DFT results

formula & symmetry & system & method & remark & result & lab value \\
\hline
C$_{13}$H$_{13}$N$_{3}$O$_{5}$ & P$\bar{1}$, no. 2 & - & r2SCAN+rVV10 shifted to the HSE06 gap & - & n(0) 2.11; clamped-ion dielectric permittivity ε(∞) 4.47; Δn (long-wavelength limit) 1.206; birefringence Δn at 589 nm 3.716; threshold energy for direct absorption of 1 per micrometer 2.09 eV & - \\
Hf$_{3}$NbFe$_{4}$Sn$_{4}$ & P$\bar{4}$3m, no. 215 & - & r²SCAN & - & mass density 9.36 g/cm^3; crystal binding energy relative to isolated atoms 4.89 eV per atom; density of states at the Fermi level 0.30 per eV per atom & - \\
Y3AuN & Pm-3m, No. 221 & - & r²SCAN & - & minimum Y–N interatomic distance 2.37 angstrom; minimum Y–Au interatomic distance 3.35 angstrom & - \\
Sc$_{3}$Sn$_{7}$ & Cmmm, no. 65 & - & r²SCAN & - & resistivity–mean free path product along the worst axis 35.8 ×10⁻¹⁶ Ω m² & - \\
Ba5Sr4Mg2 & Pbam & - & r²SCAN & - & formation energy relative to the convex hull 29 meV atom⁻¹; crystal binding energy relative to isolated atoms 1.90 eV per atom; mass density 2.97 g/cm^3 & - \\
SrYAuTe$_{2}$S & Cmcm, no. 63 & - & r2SCAN+rVV10 & - & EFG V$_{zz}$ (Te) 25.2 ×10²¹ V/m²; EFG asymmetry (Te) 0.01; EFG V$_{zz}$ (S) 6.75 ×10²¹ V/m²; EFG asymmetry (S) 0.84; modulus of the sulfur nuclear quadrupole coupling e²Qq/h 11.3 MHz; highest NQR transition frequency for S 6.29 MHz & - \\
Sr2V(BO3)2 & R-3m & - & r2SCAN+U & - & average atomic basin volume of strontium from Bader analysis 16.2 Å³; average atomic basin volume of vanadium from Bader analysis 10.1 Å³; average atomic basin volume of boron from Bader analysis 1.5 Å³; average atomic basin volume of oxygen from Bader analysis 13.8 Å³ & - \\
ScVRh$_{4}$Ga$_{2}$ & P4/mmm, no. 123 & - & r²SCAN & - & intraband plasma frequency 2.96 eV; √⟨v_F²⟩ 3.08 ×10⁵ m/s; resistivity–mean free path product (ρλ) 21.6 ×10⁻¹⁶ Ω m²; lowest free-carrier plasma energy 2.86 eV; Drude plasma energy (maximum over directions) 3.15 eV; figure of merit ρλ along the optimal transport axis 21.6 ×10⁻¹⁶ Ω m² & - \\
SrBi2O6 & P-31m & - & an optimally tuned hybrid (PBE-based, with a spin-orbit correction) & - & calculated E$_{g}$,dir − E$_{g}$,fund (OT hybrid functional) 0.15 eV & - \\
NiCuAl$_{2}$ & P4/mmm, no. 123 & - & HSE06 & - & min. optical phonon freq. at Γ (imag. as negative) 95.17 cm-1 & - \\
chalcopyrite BeSiN$_{2}$ & - & +1% biaxial strain in the (110) plane & mBEEF & - & volume 8.4 Å³/atom & unstrained BeSiN2 (Pna21): volume 8.36 Å³/atom (diffraction) \\
corundum-type V2O3 & R-3c & (10-11) surface, 4.0 Å film & r2SCAN+D3(BJ) & - & density of states N(E) averaged over approximately E$_{F}$ ± 0.2 eV 0.250 states/eV per atom; spin polarization ratio near the Fermi energy 99.01 %; maximum local spin moment 1.313 Bohr magnetons & - \\
(110)-oriented ordered Cs$_{0.2}$K$_{0.8}$H surface & C2/m, no. 12 & 11.5 Å film & WC & - & valence band maximum below the vacuum level 2.96 eV & - \\
Bi$_{2}$WO$_{4}$(TeO$_{3}$)$_{2}$ & C2/c, no. 15 & tellurium monovacancy (V$_{Te}$), in the growth that favours it most & r2SCAN+rVV10 with HSE06 band edges & further charges may be stable & E$_{form}$ (E$_{F}$ at midgap) 3.42 eV & - \\
Ca$_{3}$Ta$_{3}$NbN$_{8}$ & R$\bar{3}$m, no. 166 & - & r²SCAN & - & energy width ΔE of the hyperbolic window 0.04 eV; interband ε$_{2}$ averaged over 800–2500 nm 4.3 & - \\
C13H14N2O2 & P-1 & - & r2SCAN+rVV10 & - & formation energy relative to the convex hull 200 meV atom⁻¹; crystal binding energy relative to isolated atoms 4.93 eV per atom; mass density 1.35 g/cm^3 & - \\